{"formula": "tetragonal Ba2CuOsO6", "sg": "I4/mmm", "xc": "r²SCAN", "site magnetic moment (max.) [μB]": 0.78, "saturation magnetisation μ_0M_s [T]": 0.22, "absolute DOS spin polarization at EF [%]": 71, "FM stabilisation energy against the most favourable competing order [meV per magnetic atom]": 5}
{"formula": "B2OS2", "sg": "P63/mmc", "case": "temperature: 300", "xc": "r2SCAN+rVV10", "average LTC at 300 K excluding isotope scattering, from r2SCAN Boltzmann transport calculations [W m-1 K-1]": 53.07, "four-phonon scattering fraction for heat-carrying modes at 300 K from the Boltzmann transport equation with r2SCAN [%]": 6.0, "Λ50 at 300 K (phonon BTE, r2SCAN) [nm]": 139.4}
{"formula": "tetragonal GdVO4", "sg": "I4_1/amd", "xc": "RPBE", "V/N [Å³ per atom]": 14, "experimental value": "volume = 13.86 Å³/atom (293 K, diffraction)"}
{"formula": "tetragonal NbAs", "sg": "I4_1md", "case": "-2.25% uniaxial strain along [110]", "xc": "PET-OMat-S (machine-learned potential)", "V/N [Å³ per atom]": 18, "experimental value": "unstrained NbAs (I41md): volume = 17.39 Å³/atom (diffraction)"}
{"formula": "monoclinic TlBi2PuO8", "sg": "C2/m", "xc": "r2SCAN shifted to the HSE06 gap", "n(0)": 2.69, "optical dielectric constant": 7.21, "RI at 589 nm": 2.30, "birefringence Δn at long wavelengths": 0.448, "optical anisotropy Δn (589 nm)": 0.677, "photon energy at which the direct absorption coefficient reaches 1 μm⁻¹ [eV]": 1.34}
{"formula": "Pd_Ti at the C49-TiSi2(131)/Si(111) interface", "case": "0.65×10¹⁴ per cm²", "xc": "r²SCAN", "remark": "another sort of site lies lower; a nearly equal site gives another shift; an idealized interface; this method failed its lab check", "interface segregation energy relative to bulk C49-TiSi2 [eV]": -2.03, "electron Schottky barrier height shift, doped minus undoped [eV]": -0.05}
{"formula": "trigonal Zn3Mg3Se5Te", "sg": "P3m1", "xc": "r2SCAN+SOC", "directionally averaged hole effective mass (harmonic mean) [m_0]": 0.450}
{"formula": "orthorhombic Na3Ba7Pt2", "sg": "Cmmm", "xc": "r²SCAN", "orbital-resolved DOS at EF for Ba 5d (eV⁻¹ per Ba atom)": 0.79, "orbital-resolved DOS at EF for Pt 5d (eV⁻¹ per Pt atom)": 0.058}
{"formula": "tetragonal ordered Cd0.25Zn0.75Se", "sg": "P-4m2", "xc": "MS-PBEl", "V/N [Å³ per atom]": 25}
{"formula": "RbGdMnSe3", "sg": "Cmcm", "xc": "HSE", "calculated smallest direct gap [eV]": 2.98}
{"formula": "MgBr2 on GaSe", "xc": "HSE06 with r2SCAN's spin-orbit shift", "calculated band gap Eg of GaSe [eV]": 2.98, "calculated band gap Eg of MgBr2 [eV]": 5.90}
{"formula": "Sc5In", "sg": "Amm2", "xc": "r²SCAN", "Drude plasma energy ħΩ_p [eV]": 2.07, "√⟨v_F²⟩ [×10⁵ m/s]": 2.11, "resistivity–mean free path product (ρλ) [×10⁻¹⁶ Ω m²]": 26.0, "lowest Drude plasma frequency [eV]": 0.69, "max. plasma freq. [eV]": 2.66, "ρλ product along the best axis [×10⁻¹⁶ Ω m²]": 17.9}
{"formula": "BaSrGa2Ge2", "sg": "P63/mmc", "xc": "r²SCAN", "ħω_p [eV]": 3.2, "vF,rms [×10⁶ m/s]": 0.52, "Allen–Dynes logarithmically averaged phonon energy [meV]": 7.9, "Allen–Dynes root-mean-square phonon frequency ω2 [meV]": 9.6, "λ⟨ω²⟩ [meV²]": 100, "phonon energy at which the cumulative electron-phonon coupling λ(ω) reaches half its total [meV]": 6.8}
{"formula": "Co3GeTe4", "sg": "I-42m", "xc": "PET-OMat-S (machine-learned potential)", "V/N [Å³ per atom]": 25}
{"formula": "GaAsSb (Sb fraction 0.5625)/InAlAs (In fraction 0.6875) heterojunction (substrate: InP(110))", "xc": "HSE06+SOC", "conduction-band offset (In0.6875Al0.3125As minus GaAs0.4375Sb0.5625) [eV]": -0.205, "valence-band offset (GaAs0.4375Sb0.5625 minus In0.6875Al0.3125As) [eV]": 0.534, "calculated band gap Eg of GaAs0.4375Sb0.5625 [eV]": 0.695, "calculated band gap Eg of In0.6875Al0.3125As [eV]": 1.024}
{"formula": "KAg2Be2F7", "sg": "R32", "xc": "r2SCAN shifted to the HSE06 gap", "no(589 nm)": 1.53, "real part of the refractive index for E ∥ c at 589 nm": 1.50}